- Sc2NiGa8 (space group P4/mmm), (112) surface, no spin: r2SCAN WF 4.3 eV
- CoNi3 (space group I4/mmm, no. 139): HSE06 density of states within about 0.2 eV of the Fermi energy 0.418 states/eV per atom, spin polarization ratio near the Fermi energy -49.71 %, maximum spin magnetic moment on a single atom 2.275 μ_B [observed: CoNi3 (alloy, Fm-3m): ordered moment 1.9 μB (for Co, neutron diffuse scattering)]
- Bi(0001) on a Si-terminated Mo5Si3(110) substrate: r²SCAN+rVV10 interface separation energy 0.80 J m-2, Young–Dupré contact angle 0 degrees, interfacial distance 2.16 angstrom
- AgMg2WO6 (space group P1): r2SCAN W–O nearest-neighbor distance 1.85 angstrom, Mg–O nearest-neighbor distance 1.99 angstrom, Ag–O nearest-neighbor distance 2.11 angstrom